First-principles data

crystal	symmetry	case	theory	remark	result	expt.
Co2AlSi	Fm-3m	-	r²SCAN	-	net magnetic moment μ 0.31 Bohr magnetons per atom	-
Sc₂Pt₄GaSn	Amm2, no. 38	-	r²SCAN	-	volume per atom 17.6 Å³/atom	-
BaGeSiS₄	P2₁/m, no. 11	-	r2SCAN+rVV10	-	energy offset between the first and second valence bands 0.07 eV	-
rhabdophane-type SmPO₄	P6₄22, no. 181	at 300 kelvin	r²SCAN	-	phonon thermal conductivity 4.4 W/m·K; k_L (no isotope scattering) 4.4 W/m·K; phonon thermal conductivity κ_ph in grains of size 100 nm 3.2 W/m·K; lattice contribution to the thermal diffusivity 2.4 mm²/s; isochoric volumetric heat capacity 1.86 MJ/(m³ K); heat-capacity-weighted anharmonic phonon linewidth as a percentage of frequency 1.7	SmPO4 (P21/c): thermal conductivity = 3.9 W/(m K) (polycrystal, 323 K)
sulvanite-type Cu₃NbTe₄	-	electrons	r2SCAN with spin–orbit coupling	The undoped crystal's own electrons and holes change the coefficient by 10 μV/K or more up to 10¹⁸ per cm³ at 900 K, and the second set's often at heavier doping and lower temperature too. Those values hang on the gap, and on giving electrons and holes the same relaxation time. r2SCAN usually makes a gap too narrow. HSE06 gives these bands a gap of 1.41 eV	absolute Seebeck coefficient S(T = 300 K) at doping level N = 1e+18 cm⁻³ -602 μV K⁻¹; absolute Seebeck coefficient S(T = 300 K) at doping level N = 1e+19 cm⁻³ -404 μV K⁻¹; absolute Seebeck coefficient S(T = 300 K) at doping level N = 1e+20 cm⁻³ -214 μV K⁻¹; absolute Seebeck coefficient S(T = 300 K) at doping level N = 1e+21 cm⁻³ -69 μV K⁻¹	-
ordered Hf₀.₅Zr₀.₅O₂	Pc, no. 7	Ta–Ga defect pair (Ta_{Hf}–Ga_{Hf}), modeled as an ordered alloy	HSE06	some electrons of Ga_Hf–Ta_Hf(-5) may be the host's own; Ga_Hf–Ta_Hf(-5) may not be converged; the host may rearrange around Ga_Hf–Ta_Hf(-5)	magnetic moment (q = -5) 1 μB	-
Ca10(CO3)(PO4)6	P1	-	HSE06	-	calculated electronic band gap 7.06 eV	-
HfCuGe	P6₃/mmc, no. 194	-	r2SCAN+rVV10	-	DOS within ~0.2 eV of E_F 0.316 states/eV per atom	-
swedenborgite (NaBe₄SbO₇)	-	at 300 kelvin	r²SCAN	-	median mean free path of heat carriers 130 nm; median velocity of the phonons responsible for heat conduction 4.7 km/s; median relaxation time τ of the heat carriers 20 ps	-
Zr5TiCo6	C2/m	-	r²SCAN	-	stiffness coefficient c11 217 GPa; stiffness coefficient c12 112 GPa; stiffness coefficient c13 89.2 GPa; stiffness coefficient c22 190 GPa; stiffness coefficient c23 94.9 GPa; stiffness coefficient c33 223 GPa	-
Ti₂NiPd₉	P4/mmm, no. 123	-	r²SCAN	-	stiffness coefficient c11 239 GPa; stiffness coefficient c12 158 GPa; stiffness coefficient c13 158 GPa; stiffness coefficient c33 240 GPa; stiffness coefficient c44 106 GPa; stiffness coefficient c66 108 GPa	-
Re(0001) on TiO2-ended BaTiO3(001) (cubic perovskite structure)	-	-	r2SCAN+rVV10	-	metal–substrate distance 1.88 Å	-
BaRhSn₄	Cmcm, no. 63	-	r²SCAN	-	Fermi-level DOS including spin-orbit effects 0.42 per eV per atom	-
BaAl₄O₇	Pnma, no. 62	-	r²SCAN	-	modulus of rigidity 50.3 GPa; Young's modulus 125 GPa; Poisson's ratio 0.24; crystal density 3.63 g/cm3; K 79.9 GPa; universal anisotropy index A^U 0.27	-
Sc₄Mn₂Fe₂Si₃Ge	Pm, no. 6	-	HSE12	-	net magnetic moment μ 1.12 Bohr magnetons per atom	-
Ba₆Au₂Ga	Fmmm, no. 69	-	r2SCAN+rVV10	-	principal component of the electric field gradient at the gallium site 0.88 ×10²¹ V/m²; η_Q(Ga) 0.26; magnitude of C_Q(Ga) 3.63 MHz; Ga NQR frequency ν_NQR (highest line) 1.84 MHz	-
largely disordered Lu₃Pd/a-ZrO₂ interface, with 2 interfacial O atoms per nm²	-	-	r2SCAN with HSE06 band edges	a learned potential made the glass; doubtful	p-SBH 4.342 eV	-
Rb₂Cd(SeO₃)₂	R3̄m, no. 166	N substitutional on O (N_{O}), in the growth environment that most promotes this defect	r2SCAN with HSE06 band edges	-	defect formation energy ΔH_D,q (q = +1, E_F = E_V) 3.11 eV; defect formation energy ΔH_D,q (q = 0, E_F = E_V) 4.09 eV; defect formation energy ΔH_D,q (q = -1, E_F = E_V) 6.44 eV	-
ScPdZn2	Cmcm	-	r²SCAN	-	maximum ρλ over the transport axes 23.5 ×10⁻¹⁶ Ω m²	-
BaSr₂CaSe₃S	Pm, no. 6	-	AM05	-	hole effective mass (harmonic mean over directions) 0.441 m₀; ΔH_mix relative to BaSr₂CaSe₄ (P2/m) and BaSr₂CaS₄ (P2/m) 10.46 meV atom⁻¹	-
Ta2FeCoRh2Zn2	P-4m2	-	r²SCAN	-	average atomic basin volume of tantalum from Bader analysis 13.4 Å³; average atomic basin volume of iron from Bader analysis 12.7 Å³; average atomic basin volume of cobalt from Bader analysis 12.9 Å³; average atomic basin volume of rhodium from Bader analysis 17.7 Å³; average atomic basin volume of zinc from Bader analysis 11.5 Å³	-
hexagonal GaN(101̄0)/Cu₂CdSiSe₄(110)	-	-	r2SCAN+rVV10 with HSE06 band edges	-	valence band lineup (film measured from the substrate) -1.52 eV; conduction band lineup (film measured from the substrate) 0.109 eV	-
TaRu₂In (110)	P4/mmm, no. 123	film thickness 4.5 Å	PBEsol	-	E_surf 2.13 J/m²	-
SrMn₃Br₈	R3̄m, no. 166	-	HSE06	-	calculated min. direct gap 4.47 eV	-
KScTe₂O₈	C2/c, no. 15	-	r²SCAN	-	average atomic basin volume of potassium from Bader analysis 16.9 Å³; average atomic basin volume of scandium from Bader analysis 8.8 Å³; average atomic basin volume of tellurium from Bader analysis 8.7 Å³; average atomic basin volume of oxygen from Bader analysis 13.1 Å³	-
MgZn3S2Se2	R3m	+1% uniaxial strain along [0001]	BEEF-vdW	-	strain energy 0.590 meV atom⁻¹; uniaxial stress (+ tensile, − compressive) 0.928 GPa	-
Na₂ZnGe₂S₆	Cc, no. 9	-	r2SCAN-L	-	volume per atom 23.1 Å³/atom	volume = 22.68 Å³/atom (293 K, diffraction)
SnGe₂Se₃	P3m1, no. 156	-	r2SCAN+rVV10 and r2SCAN	-	stiffness coefficient c11 98.2 GPa; stiffness coefficient c12 24.7 GPa; stiffness coefficient c13 26.7 GPa; stiffness coefficient c33 35.6 GPa; stiffness coefficient c44 32.4 GPa; stiffness coefficient c14 22.3 GPa	-
Rb₂PdF₂Cl₂	Pmm2, no. 25	neutral Cl monovacancy (V_{Cl}), cell size N_atoms = 28	HSE06	doubtful	calculated largest E_g near the Fermi energy 2.531 eV	-
Cu₂NiSn	P4/mmm, no. 123	-4.5% uniaxial deformation along [110], cell otherwise fixed	CHGNet 0.3.0 (machine-learned potential)	-	strain energy 21.50 meV atom⁻¹; uniaxial stress (+ tensile, − compressive) -12.51 GPa	-
Tl₃SbS₄	P1̄, no. 2	-	r2SCAN+rVV10	-	bulk elastic modulus 23 GPa	-
GdPaTe₄	Imm2, no. 44	-	r2SCAN+rVV10	-	absolute local spin moment on Gd including SOC 7.06 μB; absolute local spin moment on Pa including SOC 0.78 μB; total spin magnetic moment with spin-orbit coupling 8.00 μB per formula unit	-